Within PBEsol, Be1 Cd2 S2 Se1 in I-4m2, #119 is found to have a wavenumber of the lowest-lying optical phonon at the Brillouin zone centre (negative if imaginary) of 43.76 cm⁻¹, an α$_{V}$/3 (300 K) of 5.392 10⁻⁶/K, a Grüneisen γ(300 K) of 0.626, an isobaric heat capacity at 300 K of 134.82 J/(mol K) and an entropy (298.15 K) of 192.60 J/(mol K).

Within PET-OMAD-S (machine-learned potential), TiSiO$_{4}$ (titanium orthosilicate) in Cmmm, #65 is found to have a wavenumber of the lowest-lying optical phonon at the Brillouin zone centre (negative if imaginary) of 141.7 cm⁻¹, an α$_{V}$/3 (300 K) of 5.364 10⁻⁶/K, a Grüneisen γ(300 K) of 1.274, an isobaric heat capacity at 300 K of 101.40 J/(mol K) and an entropy (298.15 K) of 75.90 J/(mol K).

Within r2SCAN, Al2 As1 Ga1 N2 in P2$_{1}$, #4 is found to have a wavenumber of the lowest-lying optical phonon at the Brillouin zone centre (negative if imaginary) of 125.2 cm⁻¹, an α$_{V}$/3 (300 K) of 3.936 10⁻⁶/K, a Grüneisen γ(300 K) of 0.761, an isobaric heat capacity at 300 K of 112.32 J/(mol K) and an entropy (298.15 K) of 105.24 J/(mol K).

Within r2SCAN, Al3 Ni5 in Cmmm, #65 is found to have a wavenumber of the lowest-lying optical phonon at the Brillouin zone centre (negative if imaginary) of 126.0 cm⁻¹, an α$_{V}$/3 (300 K) of 10.29 10⁻⁶/K, a Grüneisen γ(300 K) of 1.758, an isobaric heat capacity at 300 K of 182.32 J/(mol K) and an entropy (298.15 K) of 198.96 J/(mol K).

SrAl2H2 in P-3m1 was studied in PBEsol, where its wavenumber of the lowest-lying optical phonon at the Brillouin zone centre (negative if imaginary) equals 148.7 cm⁻¹, its α$_{V}$/3 (300 K) equals 18.75 10⁻⁶/K, its Grüneisen γ(300 K) equals 1.246, its isobaric heat capacity at 300 K equals 86.70 J/(mol K) and its entropy (298.15 K) equals 100.50 J/(mol K).

Within LDA, Mg$_{3}$BN$_{3}$ (magnesium boron nitride) in P4/mmm, #123 is found to have a wavenumber of the lowest-lying optical phonon at the Brillouin zone centre (negative if imaginary) of 147.7 cm⁻¹, an α$_{V}$/3 (300 K) of 10.99 10⁻⁶/K, a linear thermal expansion coefficient perpendicular to the c axis at 300 K of 13.01 10⁻⁶/K, a linear thermal expansion coefficient parallel to the c axis at 300 K of 6.957 10⁻⁶/K, a Grüneisen γ(300 K) of 1.524 and an isobaric heat capacity at 300 K of 123.97 J/(mol K).

Within r2SCAN, Ga1 Ti3 in Pm-3n, #223 is found to have a wavenumber of the lowest-lying optical phonon at the Brillouin zone centre (negative if imaginary) of 138.5 cm⁻¹, an α$_{V}$/3 (300 K) of 9.428 10⁻⁶/K, a Grüneisen γ(300 K) of 1.414, an isobaric heat capacity at 300 K of 97.36 J/(mol K) and an entropy (298.15 K) of 120.48 J/(mol K).

Sb3 Sc4 Se1 in Pm-3m, #221 was studied in PET-OMAD-S (machine-learned potential), where its wavenumber of the lowest-lying optical phonon at the Brillouin zone centre (negative if imaginary) equals 61.46 cm⁻¹, its α$_{V}$/3 (300 K) equals 14.28 10⁻⁶/K, its Grüneisen γ(300 K) equals 1.853, its isobaric heat capacity at 300 K equals 193.92 J/(mol K) and its entropy (298.15 K) equals 276.96 J/(mol K).

alpha-cadmium(II) sulfate (CdSO4) in Pmn2$_{1}$, #31 was studied in PBEsol, where its wavenumber of the lowest-lying optical phonon at the Brillouin zone centre (negative if imaginary) equals 62.58 cm⁻¹, its α$_{V}$/3 (300 K) equals 8.853 10⁻⁶/K, its Grüneisen γ(300 K) equals 0.635, its isobaric heat capacity at 300 K equals 102.54 J/(mol K) and its entropy (298.15 K) equals 126.54 J/(mol K). As measured, CdSO4 (Pmn21) has a heat capacity of 99.6 J/(mol K) (298.15 K, calorimetry) and a standard entropy of 123 J/(mol K) (orthorhombic, 298 K).

AlIn5N6 in R3 was studied in PET-OMAD-S (machine-learned potential), where its wavenumber of the lowest-lying optical phonon at the Brillouin zone centre (negative if imaginary) equals 88.55 cm⁻¹, its α$_{V}$/3 (300 K) equals 4.139 10⁻⁶/K, its Grüneisen γ(300 K) equals 0.798, its isobaric heat capacity at 300 K equals 229.0 J/(mol K) and its entropy (298.15 K) equals 250.8 J/(mol K).

Ga1 Na1 Se2 in R-3m, #166 was studied in PBEsol, where its wavenumber of the lowest-lying optical phonon at the Brillouin zone centre (negative if imaginary) equals 89.43 cm⁻¹, its α$_{V}$/3 (300 K) equals 20.61 10⁻⁶/K, its linear thermal expansion coefficient perpendicular to the c axis at 300 K equals 18.89 10⁻⁶/K, its linear thermal expansion coefficient parallel to the c axis at 300 K equals 24.05 10⁻⁶/K, its Grüneisen γ(300 K) equals 1.556 and its isobaric heat capacity at 300 K equals 98.88 J/(mol K).

Al2 As1 In2 P3 in P-4m2, #115 was studied in r2SCAN, where its wavenumber of the lowest-lying optical phonon at the Brillouin zone centre (negative if imaginary) equals 64.00 cm⁻¹, its α$_{V}$/3 (300 K) equals 4.354 10⁻⁶/K, its Grüneisen γ(300 K) equals 0.640, its isobaric heat capacity at 300 K equals 175.84 J/(mol K) and its entropy (298.15 K) equals 219.28 J/(mol K).

La2S2Se in Immm was studied in PBEsol, where its wavenumber of the lowest-lying optical phonon at the Brillouin zone centre (negative if imaginary) equals 51.20 cm⁻¹, its ⟨ε$_{∞}$⟩ equals 5.899, its α$_{V}$/3 (300 K) equals 4.857 10⁻⁶/K, its Grüneisen γ(300 K) equals 0.602, its isobaric heat capacity at 300 K equals 118.60 J/(mol K) and its entropy (298.15 K) equals 188.00 J/(mol K).

Au2 Hf1 in I4/mmm, #139 was studied in PET-OMAD-S (machine-learned potential), where its wavenumber of the lowest-lying optical phonon at the Brillouin zone centre (negative if imaginary) equals 104.0 cm⁻¹, its α$_{V}$/3 (300 K) equals 11.24 10⁻⁶/K, its linear thermal expansion coefficient perpendicular to the c axis at 300 K equals 12.78 10⁻⁶/K, its linear thermal expansion coefficient parallel to the c axis at 300 K equals 8.168 10⁻⁶/K, its Grüneisen γ(300 K) equals 2.434 and its isobaric heat capacity at 300 K equals 75.09 J/(mol K).

Within r2SCAN, SiO2 in Ama2 is found to have a wavenumber of the lowest-lying optical phonon at the Brillouin zone centre (negative if imaginary) of 30.99 cm⁻¹, a Grüneisen γ(300 K) of 0.757, an isobaric heat capacity at 300 K of 44.73 J/(mol K) and an entropy (298.15 K) of 45.72 J/(mol K). In experiments on SiO2 (quartz, P3121), the Grüneisen parameter is 0.653 (from expansion, bulk sound velocity and Cp at atmospheric pressure), the heat capacity is 44.4 J/(mol K) (300 K, constant stress) and the standard entropy is 41.84 J/(mol K) (298.15 K).

RuPSe in P21/c was studied in r2SCAN, where its wavenumber of the lowest-lying optical phonon at the Brillouin zone centre (negative if imaginary) equals 137.5 cm⁻¹, its α$_{V}$/3 (300 K) equals 6.333 10⁻⁶/K, its Grüneisen γ(300 K) equals 1.407, its isobaric heat capacity at 300 K equals 66.12 J/(mol K) and its entropy (298.15 K) equals 68.67 J/(mol K).

Within PBEsol, ordered Sn$_{0.25}$Si$_{0.75}$ in Fmm2, #42 is found to have a wavenumber of the lowest-lying optical phonon at the Brillouin zone centre (negative if imaginary) of 90.40 cm⁻¹, an α$_{V}$/3 (300 K) of 2.588 10⁻⁶/K, a Grüneisen γ(300 K) of 0.370, an isobaric heat capacity at 300 K of 21.40 J/(mol K) and an entropy (298.15 K) of 26.32 J/(mol K).

Pd$_{2}$Si (palladium silicide) in I4/mmm, #139 was studied in PBEsol, where its wavenumber of the lowest-lying optical phonon at the Brillouin zone centre (negative if imaginary) equals 100.5 cm⁻¹, its α$_{V}$/3 (300 K) equals 11.54 10⁻⁶/K, its Grüneisen γ(300 K) equals 2.304, its isobaric heat capacity at 300 K equals 71.97 J/(mol K) and its entropy (298.15 K) equals 99.72 J/(mol K). In the lab, Pd2Si (P-62m) shows a linear thermal expansion coefficient of 15.5 10⁻⁶/K.

Ca1 Cu1 La1 Pd1 in F-43m, #216 was studied in PET-OMAD-S (machine-learned potential), where its wavenumber of the lowest-lying optical phonon at the Brillouin zone centre (negative if imaginary) equals 69.18 cm⁻¹, its α$_{V}$/3 (300 K) equals 15.79 10⁻⁶/K, its Grüneisen γ(300 K) equals 1.529, its isobaric heat capacity at 300 K equals 99.60 J/(mol K) and its entropy (298.15 K) equals 183.56 J/(mol K).

Within PET-OMAD-S (machine-learned potential), HgCdSTe in R3m is found to have a wavenumber of the lowest-lying optical phonon at the Brillouin zone centre (negative if imaginary) of 19.55 cm⁻¹, an α$_{V}$/3 (300 K) of 4.852 10⁻⁶/K, a Grüneisen γ(300 K) of 0.496, an isobaric heat capacity at 300 K of 96.20 J/(mol K) and an entropy (298.15 K) of 185.64 J/(mol K).

Within r2SCAN, marcasite-type iron diselenide (FeSe2) in Pnnm, #58 (under 8 GPa) is found to have a wavenumber of the lowest-lying optical phonon at the Brillouin zone centre (negative if imaginary) of 157.8 cm⁻¹, an α$_{V}$/3 (300 K) of 6.811 10⁻⁶/K, a Grüneisen γ(300 K) of 1.407, an isobaric heat capacity at 300 K of 67.14 J/(mol K) and an entropy (298.15 K) of 72.15 J/(mol K). Measurements on FeSe2 (Pnnm) at ambient pressure find a heat capacity of 72.9 J/(mol K) (298.15 K, quoted from a thermodynamic data assessment) and a standard entropy of 86.8 J/(mol K) (298 K).

Within PBEsol, In2 O1 Sc6 in Fm-3m, #225 is found to have a wavenumber of the lowest-lying optical phonon at the Brillouin zone centre (negative if imaginary) of 104.9 cm⁻¹, an α$_{V}$/3 (300 K) of 11.21 10⁻⁶/K, a Grüneisen γ(300 K) of 1.374, an isobaric heat capacity at 300 K of 216.81 J/(mol K) and an entropy (298.15 K) of 281.61 J/(mol K).

Within PET-OMAD-S (machine-learned potential), In3BP4 in P-4m2 is found to have a wavenumber of the lowest-lying optical phonon at the Brillouin zone centre (negative if imaginary) of 50.20 cm⁻¹, an α$_{V}$/3 (300 K) of 5.735 10⁻⁶/K, a Grüneisen γ(300 K) of 0.790, an isobaric heat capacity at 300 K of 174.72 J/(mol K) and an entropy (298.15 K) of 224.56 J/(mol K).

B3 P2 Sb1 in P3m1, #156 was studied in r2SCAN, where its wavenumber of the lowest-lying optical phonon at the Brillouin zone centre (negative if imaginary) equals 80.21 cm⁻¹, its α$_{V}$/3 (300 K) equals 3.358 10⁻⁶/K, its Grüneisen γ(300 K) equals 0.717, its isobaric heat capacity at 300 K equals 97.86 J/(mol K) and its entropy (298.15 K) equals 87.60 J/(mol K).

Ir3 W1 in Pm-3m, #221 was studied in PBEsol, where its wavenumber of the lowest-lying optical phonon at the Brillouin zone centre (negative if imaginary) equals 112.2 cm⁻¹, its α$_{V}$/3 (300 K) equals 6.443 10⁻⁶/K, its Grüneisen γ(300 K) equals 2.632, its isobaric heat capacity at 300 K equals 99.32 J/(mol K) and its entropy (298.15 K) equals 144.00 J/(mol K).

As2 Ga2 In1 P1 in Cm, #8 was studied in PET-OMAD-S (machine-learned potential), where its wavenumber of the lowest-lying optical phonon at the Brillouin zone centre (negative if imaginary) equals 57.11 cm⁻¹, its α$_{V}$/3 (300 K) equals 5.319 10⁻⁶/K, its Grüneisen γ(300 K) equals 0.624, its isobaric heat capacity at 300 K equals 139.02 J/(mol K) and its entropy (298.15 K) equals 204.24 J/(mol K).

Ca3S2Se in Immm was studied in PBEsol, where its wavenumber of the lowest-lying optical phonon at the Brillouin zone centre (negative if imaginary) equals 122.8 cm⁻¹, its α$_{V}$/3 (300 K) equals 13.62 10⁻⁶/K, its Grüneisen γ(300 K) equals 1.435, its isobaric heat capacity at 300 K equals 142.20 J/(mol K) and its entropy (298.15 K) equals 182.88 J/(mol K).

Within PBEsol, Pd1 Sc1 Si1 in Pnma, #62 is found to have a wavenumber of the lowest-lying optical phonon at the Brillouin zone centre (negative if imaginary) of 79.28 cm⁻¹, an α$_{V}$/3 (300 K) of 11.43 10⁻⁶/K, a Grüneisen γ(300 K) of 1.952, an isobaric heat capacity at 300 K of 70.92 J/(mol K) and an entropy (298.15 K) of 87.15 J/(mol K).

Ca1 In2 P2 in R-3m, #166 was studied in PET-OMAD-S (machine-learned potential), where its wavenumber of the lowest-lying optical phonon at the Brillouin zone centre (negative if imaginary) equals 62.37 cm⁻¹, its α$_{V}$/3 (300 K) equals 11.03 10⁻⁶/K, its linear thermal expansion coefficient perpendicular to the c axis at 300 K equals 12.68 10⁻⁶/K, its linear thermal expansion coefficient parallel to the c axis at 300 K equals 7.720 10⁻⁶/K, its Grüneisen γ(300 K) equals 1.167 and its isobaric heat capacity at 300 K equals 117.40 J/(mol K).

Within PBEsol, Br1 O3 Rb1 in R3m, #160 is found to have a wavenumber of the lowest-lying optical phonon at the Brillouin zone centre (negative if imaginary) of 74.79 cm⁻¹, an α$_{V}$/3 (300 K) of 52.55 10⁻⁶/K, a linear thermal expansion coefficient perpendicular to the c axis at 300 K of 57.36 10⁻⁶/K, a linear thermal expansion coefficient parallel to the c axis at 300 K of 42.94 10⁻⁶/K, a Grüneisen γ(300 K) of 1.576 and an isobaric heat capacity at 300 K of 109.50 J/(mol K).

Within r2SCAN, Al1 As1 Cd1 S1 in R3m, #160 is found to have a wavenumber of the lowest-lying optical phonon at the Brillouin zone centre (negative if imaginary) of 58.10 cm⁻¹, an α$_{V}$/3 (300 K) of 5.213 10⁻⁶/K, a Grüneisen γ(300 K) of 0.681, an isobaric heat capacity at 300 K of 90.24 J/(mol K) and an entropy (298.15 K) of 123.20 J/(mol K).

Within PBEsol, Al5 Cu1 in C2/m, #12 is found to have a wavenumber of the lowest-lying optical phonon at the Brillouin zone centre (negative if imaginary) of 100.7 cm⁻¹, an α$_{V}$/3 (300 K) of 19.90 10⁻⁶/K, a Grüneisen γ(300 K) of 2.244, an isobaric heat capacity at 300 K of 143.88 J/(mol K) and an entropy (298.15 K) of 176.64 J/(mol K).